According to HSE06, Pr2Zr2O7 in Fd-3m (remark: 4f levels left out) has a calculated bandgap of 5.3 eV. According to HSE06, KGa$_{3}$Cl$_{8}$ in No. 12 has a calculated bandgap of 5.1 eV. At the HSE06 level, Ba$_{3}$Pu$_{4}$O$_{12}$ in No. 204 shows a calculated bandgap of 2.4 eV. At the HSE06 level, Pt$_{2}$ZrO$_{6}$ in No. 162 shows a calculated bandgap of 3.1 eV. According to HSE06, CuZnF$_{6}$ in No. 148 has a calculated bandgap of 0.0 eV. At the HSE06 level, marcasite-type OsAs$_{2}$ shows a calculated bandgap of 1.3 eV. In experiments on it, the band gap is 0.9 eV (C18). According to r²SCAN, Na2WO4 in Fd-3m has a calculated bandgap of 5.7 eV. At the r2SCAN+rVV10 level, Fr$_{2}$KInCl$_{6}$ in No. 225 shows a calculated bandgap of 4.3 eV. At the HSE06 level, the (100) surface of YMnNiGe2 in I-4m2 (6.0 Å film) shows a calculated bandgap of 0.0 eV. According to PBEsol, ordered ZnAs$_{0.75}$P$_{1.25}$ in No. 1 (using the Cd$_{4}$As$_{3}$P$_{5}$ cell parameters) has a calculated bandgap of 1.1 eV. According to HSE06, Ca$_{2}$Ni$_{2}$Si in No. 15 has a calculated bandgap of 0.0 eV. According to r2SCAN+rVV10, C₈H₆BrNS in P2₁2₁2₁ has a calculated bandgap of 2.3 eV. According to HSE06, KNbOCl$_{4}$ in No. 5 has a calculated bandgap of 3.7 eV. At the HSE06 level, KAg$_{3}$Se$_{2}$ in No. 12 shows a calculated bandgap of 0.8 eV. As measured, it has a band gap of 1.0 eV (powder, UV-vis spectroscopy). At the HSE06 level, Mn5Ga2Pb in I-4m2 (remark: not the ground state) shows a calculated bandgap of 0.0 eV. At the B3LYP level, Na$_{3}$CrH$_{6}$ in No. 12 (under biaxial strain of -1.5% in the (001) plane) shows a calculated bandgap of 4.7 eV. At the r²SCAN level, beta-Li$_{3}$VO$_{4}$ shows a calculated bandgap of 4.5 eV. Experimentally, it has an optical gap of 3.87 eV (single crystal, UV-visible transmission edge). According to r2SCAN+U+rVV10, CsMn$_{4}$NCl$_{6}$ in No. 6 has a calculated bandgap of 3.2 eV. At the HSE06 level, monoclinic CsZnPO$_{4}$ shows a calculated bandgap of 6.0 eV. According to DD-r2SCANH, Na$_{2}$MgSnSe$_{4}$ in No. 82 (P = 1 GPa) has a calculated bandgap of 3.5 eV. According to HSE06, ordered CaSiAs$_{1.5}$P$_{0.5}$ in No. 5 has a calculated bandgap of 1.7 eV. According to DD-RSH-CAM, oxammite (C$_{2}$H$_{10}$N$_{2}$O$_{5}$) (P = 2 GPa) has a calculated bandgap of 8.0 eV. At the PBEsol level, Ti6V6Mn2Cu in Fmmm shows a calculated bandgap of 0.0 eV. At the HSE06 level, Ti3TaGa2N2 in P3m1 shows a calculated bandgap of 0.0 eV. At the LDA level, ordered Ta$_{0.25}$Nb$_{0.75}$As$_{0.5}$Sb$_{0.5}$ in No. 8 shows a calculated bandgap of 0.0 eV. According to HSE06, SrAs$_{2}$Se$_{4}$ in No. 1 has a calculated bandgap of 1.5 eV. According to HSE06, Cs$_{2}$NbO$_{4}$H in No. 36 has a calculated bandgap of 5.4 eV. At the LDA+SOC level, Ti3Te4 in R-3m shows a calculated bandgap of 0.0 eV. According to HSE06, La$_{5}$U$_{2}$S$_{12}$ in No. 12 has a calculated bandgap of 0.2 eV. At the HSE06 level, rocksaline MgMoN$_{2}$ shows a calculated bandgap of 1.3 eV. At the HSE06 level, LiSnCl3 in R3c shows a calculated bandgap of 4.6 eV. According to r2SCAN+U, Mo$_{31}$PO$_{48}$ in No. 146 has a calculated bandgap of 2.8 eV.